DFT results

β-Zr₂N₂S
functional: HSE06 + SOC
undoped conductivity over relaxation time (a, 900 K): 0.00078 ×10¹⁸ per Ω m s
undoped conductivity over relaxation time (c, 900 K): 0.00057 ×10¹⁸ per Ω m s

In3AlAs2Sb2 (space group P-4m2)
functional: evGW0@r2SCAN
calculated band gap: 0.6 eV

GaV2O4F (space group C2/m)
functional: r2SCAN+U
remark: the magnetic order is undecided
net moment: 0.5 μB per atom

SrPt₃Au₉ (space group C2/m)
functional: DFT (r2SCAN)
energy of formation: -0.2 eV per atom

SrTl₂Po₂ (space group R-3m)
functional: r2SCAN+rVV10
energy above hull: 20 meV/atom
cohesive energy: 3.13 eV/atom
density: 8.04 g/cm³
formation energy with spin-orbit coupling: -0.730 eV/atom

double perovskite Ba₂NiOsO₆
functional: r2SCAN+U
magnetisation: 0.36 T
spin polarisation at Fermi level: 100 %
experimental value: Ba2NiOsO6 (P-3m1): saturation moment per atom = 0.071 μB (powder, 5 K, SQUID isothermal magnetization)

PtNiO₂, (11-20) film, thickness ≈ 7 Å, indices referred to the ordered cell
functional: PBEsol+DMFT
remark: not the ground state
largest lasting moment of a d shell in the paramagnet: 1.753 μB
largest instantaneous moment of a d shell: 1.843 μB

Li4Fe(As3O9)2·4H2O (space group P-1), temperature: 300
functional: hybrid DFT (HSE06)
share of the heat-carrying phonons' scattering that is by four-phonon collisions at 300 K by the Boltzmann equation in HSE06: 20.9 %
free path beyond which half of the heat is carried at 300 K by the Boltzmann equation in HSE06: 10.5 nm

Nb3Te on α-Ga2O3(11-20)
functional: r2SCAN with HSE06 band edges
remark: this method failed its lab check
electron barrier: 0.37 eV
hole barrier: 4.26 eV

ordered NpBr₁.₅Cl₁.₅ (space group P-6)
functional: r2SCAN+rVV10 shifted to the HSE06 gap
onset of direct absorption at 1 per μm: 3.72 eV
calculated onset above band gap: 0.04 eV
onset of direct absorption at 10 per μm: 5.39 eV
direct absorption at 589 nm: 0.00 per μm
efficiency of an ideal solar cell 0.5 μm thick by direct absorption: 0.5 %

MnSnGeO6 (space group P312), temperature: 300
functional: r2SCAN+U
remark: without scattering by spins
lattice thermal conductivity in its best direction at 300 K by the Boltzmann equation in r2SCAN+U: 30.26 W/(m K)
mean lattice thermal conductivity with one isotope of each element at 300 K by the Boltzmann equation in r2SCAN+U: 31.16 W/(m K)
lattice thermal conductivity along a at 300 K by the Boltzmann equation in r2SCAN+U: 30.26 W/(m K)
lattice thermal conductivity along b at 300 K by the Boltzmann equation in r2SCAN+U: 30.26 W/(m K)
lattice thermal conductivity along c at 300 K by the Boltzmann equation in r2SCAN+U: 29.72 W/(m K)

GaBNP, neutral V_N center in a sheet, supercell size: 32 atoms
functional: hybrid DFT (HSE06)
calculated widest gap near the Fermi level: 1.478 eV
calculated gap between filled and empty levels: 0.831 eV
net spin moment of the cell: 1 μB
largest spin moment on one atom: 0.336 μB

ordered K₀.₅Li₀.₅CuBr₂ (space group I222), +0.5% [010] uniaxial strain
functional: hybrid DFT (HSE06)
calculated smallest direct gap: 4.302 eV

ordered K₂CuAs₀.₅Sb₀.₅ (space group Amm2), -1% [100] uniaxial strain
functional: DFT (LDA)
hole mass (harmonic mean over directions): 1.376 m_e

ZnCN₂ (space group R-3m), electrons
functional: HSE06 + SOC
Seebeck coefficient at 300 K (doping 1e+18 per cm³): -535 μV/K
Seebeck coefficient at 300 K (doping 1e+19 per cm³): -339 μV/K
Seebeck coefficient at 300 K (doping 1e+20 per cm³): -156 μV/K
Seebeck coefficient at 300 K (doping 1e+21 per cm³): -42 μV/K

Mg5Ir6Sn (space group Cmmm)
functional: DFT (r2SCAN)
reflectance (450 nm): 48 %
reflectance (550 nm): 51 %
reflectance (633 nm): 47 %
reflectance (650 nm): 46 %

Sc₅N₄H (space group I4/m)
functional: r2SCAN, from the optical spectrum
plasma energy of the free electrons: 3.24 eV

In₄GeS₃ (space group I4/mmm), +1% [100] uniaxial strain
functional: hybrid DFT (HSE06)
density of states within about 0.2 eV of the Fermi level: 0.227 states/eV per atom
energy relative to the unstrained cell: 0.646 meV/atom
uniaxial stress, positive in tension: 0.871 GPa

YbMn₂Ge₂ (space group I4/mmm), (001) biaxial strain, ε = +1.6%
functional: DFT-PBEsol
remark: not the ground state
volume: 16 Å³ per atom
experimental value: unstrained YbMn2Ge2 (I4/mmm): volume = 17.89 Å³/atom (diffraction)

ordered Cs₀.₂₅Rb₀.₇₅CdCl₃ (space group Im-3), (3 0 1) slab
functional: r2SCAN+rVV10
surface energy: 0.4 J/m²

VZn (space group Cmme)
functional: DFT (r2SCAN)
reflectance (450 nm): 57 %
reflectance (550 nm): 56 %
reflectance (633 nm): 53 %
reflectance (650 nm): 53 %

(NH₄)₃Fe(PO₃F)₂F₂ (space group P2₁/m)
functional: r2SCAN+U+rVV10
energy above hull: 0.0 meV/atom
density: 2.35 g/cm³

RbZn₂(BO₃)Cl₂ (space group R32), electrons
functional: r2SCAN + SOC
Seebeck coefficient at 900 K (doping 1e+18 per cm³): -547 μV/K
Seebeck coefficient at 900 K (doping 1e+19 per cm³): -350 μV/K
Seebeck coefficient at 900 K (doping 1e+20 per cm³): -166 μV/K

Ag₄AuZn₈ (space group Pmm2)
functional: DFT (r2SCAN)
states at the Fermi level: 0.21 per eV per atom

Y2Ir4AlSi3 (space group P-4m2)
functional: DFT (r2SCAN)
remark: metallic, and in good metals electrons carry most of the heat
bulk over shear modulus: 3.24
longitudinal sound speed: 5.01 km/s
transverse sound speed: 2.34 km/s
mean sound speed: 2.64 km/s
Debye temperature: 307 K
minimum lattice thermal conductivity: 0.82 W/(m K)

B2 FeRh (space group Pm-3m)
functional: DFT (r2SCAN)
interband ε2 (0.5 eV): 15
interband ε2 (0.75 eV): 19
interband ε2 (1 eV): 22
interband ε2 (1.25 eV): 19
interband ε2 (1.5 eV): 20
interband ε2 (2 eV): 25

PaF₅ (space group I4/m)
functional: r2SCAN + SOC
valence spin splitting: 0.00 meV
valence spin splitting coefficient α: 0.00 eV Å
conduction spin splitting: 0.00 meV
conduction spin splitting coefficient α: 0.00 eV Å

PrP₃O₉ (space group C222₁)
functional: DFT (r2SCAN)
remark: signs depend on the cell's orientation
second-harmonic coefficient (d14): 0.40 pm/V

Sn₃Sb₈ (space group R-3m)
functional: r2SCAN+rVV10
unscreened plasma energy of free electrons: 3.06 eV
least unscreened plasma energy over polarisations: 2.46 eV
lowest plasmon: 14.97 eV
plasmonic quality −ε1/ε2 at 633 nm: 1.2
sunlight absorbed by an opaque piece: 18 %
daylight through a 10 nm film: 12 %

Co5In2Ni (space group R3m), +2% biaxial strain in the (10-10) plane, other dimensions held
functional: DFT-PBEsol
density of states within about 0.2 eV of the Fermi level: 1.126 states/eV per atom
spin polarisation near the Fermi level: -65.46 %
largest spin moment on one atom: 1.885 μB
energy relative to the unstrained cell: 11.05 meV/atom
mean in-plane stress, positive in tension: 6.309 GPa

alpha-TiPd, (100) biaxial strain, ε = +1.2%
functional: DFT (LDA)
density of states within about 0.2 eV of the Fermi level: 1.176 states/eV per atom
mean Fermi velocity: 2.901 10⁵ m/s
energy relative to the unstrained cell: 3.210 meV/atom
mean in-plane stress, positive in tension: 3.008 GPa

FrNpSe2 (space group P63/mmc)
functional: r2SCAN+rVV10
distance to the next valence band of its spin: 0.21 eV